Computed values

AgCuAl3 (P3m1, trigonal) by PBEsol → lowest zone-center optical phonon frequency (negative if imaginary) 94.33 cm^-1, basal-plane ρ_e-ph at 300 K 11.37 μΩ cm, c-axis resistivity due to electron-phonon scattering at 300 K 13.88 μΩ cm, total EPC strength λ 0.371, electron mean free path (EMFP) at 300 K 11.95 nm
NaGe2 (P-3m1), on the lattice of SrGe2 by PBEsol → lowest zone-center optical phonon frequency (negative if imaginary) 104.4 cm^-1
WMoS4 (P-6m2, hexagonal), +1% uniaxial strain along [0001] by rev-vdW-DF2 → lowest zone-center optical phonon frequency (negative if imaginary) 26.77 cm^-1
YInAlN3 (P2_1, monoclinic) by SevenNet-l3i5 (machine-learned potential) → lowest zone-center optical phonon frequency (negative if imaginary) 108.2 cm^-1
SrMg2N2 (P-3m1, trigonal), -0.8% uniaxial strain along [11-20] by PBEsol → lowest zone-center optical phonon frequency (negative if imaginary) 134.5 cm^-1, isotropic average of the lattice thermal conductivity tensor at 300 K 9.828 W/m·K, κ_ph(300 K) perpendicular to the c axis 11.19 W/m·K, lattice thermal conductivity parallel to c (300 K) 7.109 W/m·K, directionally averaged lattice thermal conductivity at 300 K without isotope scattering 9.979 W/m·K
TaNbC2 (P-6m2, hexagonal) by PET-OMAD-S (machine-learned potential) → lowest zone-center optical phonon frequency (negative if imaginary) 146.5 cm^-1
Sn7C (P-43m, cubic) by GFN1-xTB (tight binding) → lowest zone-center optical phonon frequency (negative if imaginary) -66.61 cm^-1
cubic Ag2O (Pn-3m) by PBEsol → lowest zone-center optical phonon frequency (negative if imaginary) 43.69 cm^-1
TaNbB2 (P4/mmm, tetragonal) by PET-OMAD-S (machine-learned potential) → lowest zone-center optical phonon frequency (negative if imaginary) 178.7 cm^-1
OsO2 (P4_2/mnm, tetragonal), +3% biaxial strain in the (001) plane, other dimensions held by PET-OMAD-S (machine-learned potential) → lowest zone-center optical phonon frequency (negative if imaginary) 145.6 cm^-1
NbRh2Al (P4/mmm) by LDA → lowest zone-center optical phonon frequency (negative if imaginary) 134.6 cm^-1
D022 TiAl3, -0.75% biaxial strain in the (001) plane by EAM (force field) (remark: doubtful: it relaxed to a cell whose proportions differ from the given one's by over 8%) → lowest zone-center optical phonon frequency (negative if imaginary) 221.9 cm^-1
CuPt-ordered GaAlAs2 (R3m), -4.5% uniaxial strain along [0001], other dimensions held by PBEsol → lowest zone-center optical phonon frequency (negative if imaginary) 53.72 cm^-1
rock-salt AlN, +2% uniaxial strain along [111] by PBE+D3 → lowest zone-center optical phonon frequency (negative if imaginary) 437.0 cm^-1
MgAl2O4 spinel (Fd-3m, cubic), -3% uniaxial strain along [001] by PBEsol → lowest zone-center optical phonon frequency (negative if imaginary) 244.9 cm^-1, isotropic average of the lattice thermal conductivity tensor at 300 K 34.24 W/m·K, κ_ph(300 K) perpendicular to the c axis 33.52 W/m·K, lattice thermal conductivity parallel to c (300 K) 35.68 W/m·K, directionally averaged lattice thermal conductivity at 300 K without isotope scattering 34.63 W/m·K; vs experimental value: unstrained MgAl2O4 (Fd-3m): thermal conductivity = 15 W/(m K) (ceramic); unstrained MgAl2O4 (spinel, Fd-3m): thermal conductivity = 0.15 W/(cm K) (single crystal, 298 K), thermal conductivity = 14.6 W/(m K) (300 K)
ZrHfInC (P-6m2, hexagonal) by PET-OMat-S (machine-learned potential) → lowest zone-center optical phonon frequency (negative if imaginary) 46.28 cm^-1
InN (F-43m, cubic), -1.5% uniaxial strain along [110] by PET-OMat-S (machine-learned potential) → lowest zone-center optical phonon frequency (negative if imaginary) 434.9 cm^-1
Ga2AlAs2Sb (I-4m2) by optB88-vdW → lowest zone-center optical phonon frequency (negative if imaginary) 57.03 cm^-1
Al3BN2P2 (P-4m2, tetragonal) by MACE-MPA-0+D3(BJ) (machine-learned potential) → lowest zone-center optical phonon frequency (negative if imaginary) 157.6 cm^-1
magnesite (MgCO3), -1% biaxial strain in the (0001) plane by PBEsol → lowest zone-center optical phonon frequency (negative if imaginary) 213.7 cm^-1, isotropic average of the lattice thermal conductivity tensor at 300 K 16.88 W/m·K, κ_ph(300 K) perpendicular to the c axis 16.82 W/m·K, lattice thermal conductivity parallel to c (300 K) 17.00 W/m·K, directionally averaged lattice thermal conductivity at 300 K without isotope scattering 17.20 W/m·K; vs experimental value: unstrained MgCO3 (R-3c): thermal conductivity = 7.32 W/(m K) (polycrystal, 99% dense, 308 K, steady state); unstrained MgCO3 (magnesite, R-3c): thermal conductivity = 5.83 W/(m K), thermal conductivity = 5.83 W/(m K) (polycrystal, 298 K)
LiRhO2 (R-3m, rhombohedral) by PBEsol → lowest zone-center optical phonon frequency (negative if imaginary) -204.1 cm^-1
Al2GaN3 (Immm, orthorhombic) by r²SCAN → lowest zone-center optical phonon frequency (negative if imaginary) 204.2 cm^-1
hexagonal NiTe by PET-OMat-S (machine-learned potential) → lowest zone-center optical phonon frequency (negative if imaginary) 97.26 cm^-1
TiTaRu2 (P4/mmm) by MACE-MPA-0 (machine-learned potential) → lowest zone-center optical phonon frequency (negative if imaginary) 99.43 cm^-1
TiNiSi (F-43m) by LDA → lowest zone-center optical phonon frequency (negative if imaginary) 311.9 cm^-1
LiNO3 (R-3c, rhombohedral) by PBEsol → lowest zone-center optical phonon frequency (negative if imaginary) 132.5 cm^-1
L1₁-ordered PtCu by PET-MAD-S 1.6 (machine-learned potential) → lowest zone-center optical phonon frequency (negative if imaginary) 116.0 cm^-1
rhombohedral Al4C3 (R-3m), -2.4% biaxial strain in the (0001) plane, other dimensions held by PBEsol → lowest zone-center optical phonon frequency (negative if imaginary) 164.2 cm^-1
Ca2N (R-3m), -1.5% biaxial strain in the (0001) plane by revPBE → lowest zone-center optical phonon frequency (negative if imaginary) 169.8 cm^-1
KInSe2 (I4/mcm, tetragonal), on the lattice of TlInSe2 by PET-OMAD-S (machine-learned potential) → lowest zone-center optical phonon frequency (negative if imaginary) 61.52 cm^-1
TaBe2 (Fd-3m) by PET-MAD-S 1.6 (machine-learned potential) → lowest zone-center optical phonon frequency (negative if imaginary) 151.8 cm^-1
WMoO6 (P4mm, tetragonal), -1.5% biaxial strain in the (001) plane, other dimensions held by PBE → lowest zone-center optical phonon frequency (negative if imaginary) -305.1 cm^-1